Computed values

Hg4Te3S in P-4m2 by r2SCAN+rVV10 -> volume 32 Å³/atom
Ti5Pt4NiGe5 in R3m, at 3 GPa by r²SCAN -> volume 17 Å³/atom
SrMgAu2 in Pnma by r²SCAN -> wavelength (dip in reflectance) 480 nm, reflectance (dip in reflectance) 52 %
NaSn2F5 in P42/nbc by r²SCAN -> energy above hull 0.0 meV/atom, cohesive energy 4.08 eV/atom, density 4.29 g/cm³, formation energy with spin-orbit coupling -2.576 eV/atom; vs lab value: NaSn2F5 (tetragonal): density 4.24 g/cm³ (293 K)
Cs2MnRhH6 in P-3m1 by r²SCAN -> resistivity times mean free path along worst axis 284 ×10⁻¹⁶ Ω m², spin polarisation of current 87 %
Cr2GeC MAX phase by r²SCAN -> resistivity times mean free path along worst axis 20.9 ×10⁻¹⁶ Ω m²
InAlO2 in P63/mmc by GGA-PBEsol -> volume 12 Å³/atom
FrV2SbO8 in P-3 by r²SCAN -> distance to the next valence band 0.00 eV
In4CuO7 in C2/m by r2SCAN+SOC -> density of states within about 0.4 eV of the Fermi level 0.080 states/eV per atom
rocksalt SrO in Fm-3m by r²SCAN -> bulk modulus 94 GPa; vs lab value: bulk modulus 84.4 GPa (240 K, from single-crystal elastic constants)
MgCu2O3 in Pmmn, -1% uniaxial strain along [100] by r²SCAN -> energy relative to the unstrained cell 0.984 meV/atom, uniaxial stress, positive in tension -3.025 GPa
Ti4V in P-1 by r²SCAN -> elastic constant (C11) 168 GPa, elastic constant (C12) 104 GPa, elastic constant (C13) 80.5 GPa, elastic constant (C22) 154 GPa, elastic constant (C23) 72.4 GPa, elastic constant (C33) 168 GPa
CsAsSe3 in P21 by r2SCAN+rVV10 -> formation energy -0.6 eV/atom
InGaSe3 in P61 by r2SCAN+rVV10 shifted to the HSE06 gap -> refractive index at long wavelengths 2.63, electronic permittivity 6.92, refractive index at 589 nm 2.88, birefringence at long wavelengths 0.055, birefringence at 589 nm 0.082, onset of direct absorption at 1 per μm 2.44 eV
HgPbTe2 in P-4m2 by vdW-DF-cx -> formation energy 0.0 eV/atom
Sr3P4 in Fdd2 by r2SCAN+rVV10 and r2SCAN (remark: signs depend on the cell's orientation) -> piezoelectric strain coefficient (d15) 1.4 pC/N, piezoelectric strain coefficient (d24) -1.8 pC/N, piezoelectric strain coefficient (d31) 0.4 pC/N, piezoelectric strain coefficient (d32) -0.2 pC/N, piezoelectric strain coefficient (d33) 2.2 pC/N
BaY2In3 in P4/mmm by r²SCAN -> unscreened plasma energy of free electrons 3.59 eV, least unscreened plasma energy over polarisations 2.13 eV, lowest plasmon 11.30 eV, plasmonic quality −ε1/ε2 at 633 nm 0.11, sunlight absorbed by an opaque piece 42 %, daylight through a 10 nm film 24 %
NbRuPt2 in P4/mmm by r²SCAN -> reflectance (450 nm) 62 %, reflectance (550 nm) 64 %, reflectance (633 nm) 64 %, reflectance (650 nm) 64 %
Al5As3S3 in Pmm2, at 300 K by r²SCAN -> median free path (heat carriers) 210 nm, median speed (heat carriers) 2.8 km/s, median lifetime (heat carriers) 62 ps
Tm6WO12 in R-3 by HSE (remark: 4f levels left out) -> calculated least direct gap 4.55 eV, calculated band gap with spin-orbit coupling 4.36 eV, calculated least direct gap with spin-orbit coupling 4.44 eV
CsMgI3(10-10) slab in P63/mmc, 7.0 Å film by DFT-LDA (remark: doubtful: it includes the strain energy of another functional's geometry) -> surface energy 0.1 J/m2
C9H8Cl2O in P21/c by r2SCAN+rVV10 -> distance to the next valence band 0.00 eV
In2Te5 in C2/m, start: r²SCAN by GW (G₀W₀@r2SCAN) -> calculated band gap 1.2 eV
Ca2Ir3ZnGa4 in P-4m2 by GGA-PBEsol -> density of states within about 0.4 eV of the Fermi level 0.458 states/eV per atom
ZrMnAl in Imma by r²SCAN -> reflectance (450 nm) 47 %, reflectance (550 nm) 49 %, reflectance (633 nm) 54 %, reflectance (650 nm) 55 %
wurtzite GaP in P63mc, +3% shear strain between [1-100] and [0001] by HSE -> calculated smallest direct gap 2.133 eV, hole mass (harmonic mean over directions) 0.278 m_e, energy relative to the unstrained cell 2.679 meV/atom, shear stress 1.406 GPa; vs lab value: GaP (P63mc): band gap 2.19 eV (nanostructure, film, 10 K, photoluminescence excitation); unstrained GaP (zincblende, F-43m): hole mass 0.5 m_e (300 K)
Na2LiPSe4 in I-4 by r2SCAN+rVV10 shifted to the HSE06 gap -> calculated onset above band gap 0.57 eV, onset of direct absorption at 10 per μm 4.01 eV, direct absorption at 589 nm 0.00 per μm, efficiency of an ideal solar cell 0.5 μm thick by direct absorption 6.7 %
Ta5W4 in I4/mmm by r²SCAN -> permittivity at 633 nm (ε2) 21
Hf in P63/mmc by r²SCAN -> resistivity rise at 300 K 0.34 % per K, resistivity at 77 K 11 μΩ cm, resistivity of 8nm wire along best of three axes at 300 K 55 μΩ cm, current weighted mean free path at 300 K 2.0 nm, Drude lifetime at 300 K 4.8 fs, electronic thermal conductivity by Wiedemann Franz at 300 K 14 W/(m K)
In2Al2Ga2Te5Se in Cm, +4.5% uniaxial strain along [010], other dimensions held by r2SCAN+D3(BJ) -> energy relative to the unstrained cell 12.96 meV/atom, uniaxial stress, positive in tension 2.811 GPa
WMo3S8 in P-6m2 by r2SCAN+D3(BJ) -> lattice constant a 3.168 Å, lattice constant c 24.73 Å, density 5.625 g/cm³, mean distance to the nearest neighbour 2.401 Å, shortest distance from S to its first shell of neighbours 2.400 Å, longest distance from S to its first shell of neighbours 2.404 Å
Cd4TeSeS2 in I-42m by r2SCAN+rVV10 -> vibrational free energy (50 K) 25 meV/atom, vibrational free energy (100 K) 18 meV/atom, vibrational free energy (200 K) -8 meV/atom, vibrational free energy (298 K) -46 meV/atom, vibrational free energy (600 K) -203 meV/atom, vibrational free energy (1000 K) -472 meV/atom